Computed values

When RbTiO(AsO4) (Pna21) is calculated with r2SCAN shifted to the HSE06 gap, the n(0) is 1.84, the ion-clamped dielectric constant is 3.40, the refractive index at 589 nm is 1.89, the birefringence Δn at long wavelengths is 0.059, the Δn at 589 nm is 0.069 and the Abbe number is 28. In the lab, it shows a refractive index of 1.9185 (single crystal, at 632.8 nm, greatest principal value, 293 K) and a size of the birefringence of 0.0782 (at 1064 nm).
When Cl on S's site in wurtzite ZnS (P63mc) (in the growth that favours it most) is calculated with r2SCAN with HSE06 band edges, the formation energy at the VBM for charge state +1 is -1.38 eV and the formation energy at the VBM for charge state -1 is 5.10 eV.
We ran r²SCAN on strontium nickel uranium selenide (SrNiUSe$_{3}$) (Cmcm) and found that its hull distance is 47 meV per atom, its cohesive energy is 4.79 eV/atom, its density is 7.09 g/cc and its formation energy per atom including spin-orbit coupling is -1.536 eV/atom.
When intermetallic La$_{2}$RuIn$_{3}$ (P6$_{3}$/mmc) is calculated with r²SCAN, the lightness in the CIE L*a*b* color space is 80, the a* value is -2, the CIE b* is 1 and the C*$_{ab}$ is 2.
We ran r²SCAN on zirconium sulfide (Zr$_{2}$S) (Pnnm) (for T = 600 K) and found that its cubic-to-harmonic force ratio in percent at classical thermal displacements is 20, its 100 × τ$_{4ph}$⁻¹/τ$_{total}$⁻¹ for heat-carrying modes is 4 and its percentage of lattice thermal conductivity from wave-like tunnelling is 10.
When Ca(NH$_{2}$SO$_{3}$)$_{2}$·4H$_{2}$O (C2/c) is calculated with r2SCAN+rVV10, the m$_{h}$* at 9° from [10$\bar{1}$] is 32 m₀.
When Y$_{Ca}$-V$_{Ca}$ in cubic CaF$_{2}$ is calculated with HSE (remark: the host may rearrange around Y_Ca–v_Ca(+1); the host may rearrange around v_Ca(0)), the pairing energy (energy released on pairing) for Y$_{Ca}^{•}$ + V$_{Ca}^{×}$ -> (Y$_{Ca}$-V$_{Ca}$)$^{•}$ is 0.37 eV.
We ran r²SCAN on zirconium copper carbide (Zr$_{3}$CuC) (Cmcm) and found that its imaginary part of the interband dielectric function at 3 eV is 11 and its imaginary part of the interband dielectric function at 5 eV is 9.4.
When Si$_{0.75}$Zr$_{0.25}$O$_{0.687}$N$_{0.875}$ glass is calculated with r2SCAN+rVV10 (remark: a learned potential made the glass), the harmonic c$_{V}$ at 500 K is 0.763 kJ/(kg K) and the harmonic c$_{V}$ at 600 K is 0.811 kJ/(kg K).
When C2H12Br4HgN2O (P21/m) is calculated with HSE, the calculated minimum direct energy gap is 3.59 eV, the calculated band gap in the presence of spin-orbit coupling is 3.48 eV and the calculated minimum vertical band gap in the presence of SOC is 3.48 eV.
When a neutral V$_{Ni}$ center in titanium nickel silicide (TiNi$_{2}$Si$_{2}$) (I4/mmm) (calculated in a cell of 25 atoms) is calculated with HSE, the N(E) within ~0.4 eV of E$_{F}$ is 0.453 states/eV per atom.
When ytterbium cadmium antimonide (Yb$_{2}$CdSb$_{2}$) (Cmc2$_{1}$) is calculated with r2SCAN+rVV10, the product of resistivity and electron mean free path along the least favourable axis is 195 ×10⁻¹⁶ Ω m².
We ran r²SCAN on intermetallic Mg$_{2}$RuIn (Immm) and found that its formation enthalpy is -0.1 eV/atom.
When V$_{4}$O$_{7}$F$_{5}$ (P1) (for T = 300 K) is calculated with r2SCAN+U, the phononic part of the thermal conductivity for heat flow along the crystallographic a axis is 3.3 W/m-K, the LTC along the b-axis is 3.9 W/m-K and the κ$_{L}$,c is 2.7 W/m-K.
When strontium lutetium oxide (SrLu$_{2}$O$_{4}$) (Pnma) is calculated with r²SCAN, the frequency of the highest polar LO mode is 624 cm^-1.
When intermetallic Y$_{2}$ScAg$_{6}$ (C2/m) is calculated with r²SCAN (remark: elastically unstable), the C46 is -9.4 GPa.
We ran rVV10 on a neutral V$_{S}$ center (site 1 of 6) in hafnium tin platinum sulfide (HfSnPtS$_{6}$) (P3m1) (vs. pure elements, 36 atoms/cell) and found that its E$_{form}$ is 2.2 eV.
We ran r2SCAN+rVV10 on bismuth aluminum ruthenium telluride (BiAlRuTe$_{5}$) (Pnma) and found that its atomic volume is 29 Å³/atom.
We ran r2SCAN shifted to the HSE06 gap on BaGaPO (P3m1) and found that its calculated blueshift of the absorption onset from the bandgap is 0.06 eV, its threshold energy for direct absorption of 10 per micrometer is 2.74 eV, its linear absorption coefficient (direct transitions, 589 nm) is 0.00 per μm and its η$_{max}$ of an ideal 0.5 μm thick solar cell (direct transitions only) is 12.9 %.
We ran HSE on In$_{6}$P$_{3}$Sb$_{2}$As (C2/m) and found that its calculated band gap is 0.0 eV.
When scandium aluminum nitride (Sc$_{3}$AlN$_{4}$) (Pm$\bar{3}$m) (at p = 5 GPa) is calculated with MACE-MPA-0 (machine-learned potential), the atomic volume is 11 Å³/atom.
We ran r2SCAN+rVV10 on manganese tantalum sulfide (MnTa$_{2}$S$_{6}$) (C2/m) (for T = 300 K) and found that its frequency at 50% cumulative lattice thermal conductivity for 100 nm grains is 67 cm^-1 and its frequency at 90% cumulative lattice thermal conductivity for 100 nm grains is 188 cm^-1.
We ran PET-OMat-S (machine-learned potential) on TbPt4Au (#216) and found that its formation enthalpy is -0.7 eV/atom.
We ran PBEsol+DMFT on Ba2TcH7 (Cm) and found that its largest screened d-shell local moment in the paramagnetic phase is 0.000 μ_B and its largest unscreened (instantaneous) d-shell local moment is 1.436 μ_B.
When SrCaZn2Cl8 (I-4) is calculated with GGA-PBEsol, the frequency of the lowest Γ-point optical mode (negative values denote imaginary frequencies) is 60.06 cm^-1, the ε$_{∞}$ (isotropic average) is 3.379, the directionally averaged long-wavelength refractive index is 1.838 and the Δn (n$_{e}$ − n$_{o}$) is -0.031.
When the (0001) surface plane of lithium zinc silicide (Li$_{2}$ZnSi) (P6$_{3}$/mmc) (12.2 Å slab) is calculated with LDA (remark: doubtful: it includes the strain energy of another functional's geometry), the surface energy γ is 0.5 J/m2.
When intermetallic AgTi$_{4}$ (I4/mmm) (shear strain of +4.5% between the [100] and [001] directions) is calculated with r²SCAN, the frequency of the lowest Γ-point optical mode (negative values denote imaginary frequencies) is 93.43 cm^-1.
We ran r2SCAN+rVV10 with HSE06 band edges on a V$_{Te}$ center in Sn$_{2}$TeS$_{3}$ (C2/m) (in the growth limit that most favours this defect) (remark: further charges may be stable) and found that its formation energy at the VBM for charge state +2 is -0.34 eV.
When Pbcn V2C(010) on Fddd TiGe2(010) is calculated with r2SCAN+rVV10, the W$_{sep}$ is 3.61 J/m2, the shortest distance across the interface is 2.08 Å and the Φ(V$_{2}$C) − Φ(TiGe$_{2}$) is -1.02 eV.
When B2 BaTe is calculated with r2SCAN+rVV10 and r2SCAN, the frequency of the most intense IR-active phonon is 75 cm^-1, the infrared intensity I$_{IR}$ of the strongest IR-active phonon is 387 km/mol, the total IR intensity is 387 km/mol and the frequency of the highest polar LO mode is 133 cm^-1.
We ran r2SCAN shifted to the HSE06 gap on rubidium copper mercury fluoride (Rb$_{4}$CuHg$_{3}$F$_{12}$) (I4/mmm) and found that its threshold energy for direct absorption of 1 per micrometer is 2.99 eV, its calculated blueshift of the absorption onset from the bandgap is 0.23 eV, its threshold energy for direct absorption of 10 per micrometer is 5.17 eV, its linear absorption coefficient (direct transitions, 589 nm) is 0.00 per μm and its η$_{max}$ of an ideal 0.5 μm thick solar cell (direct transitions only) is 4.2 %.
We ran r2SCAN+rVV10 on tetragonal CaHCl(001) grown on monoclinic PbTi$_{3}$O$_{7}$(001) and found that its W$_{sep}$ is 0.382 J/m2, its shortest distance across the interface is 2.29 Å and its interface dipole potential is 1.56 eV.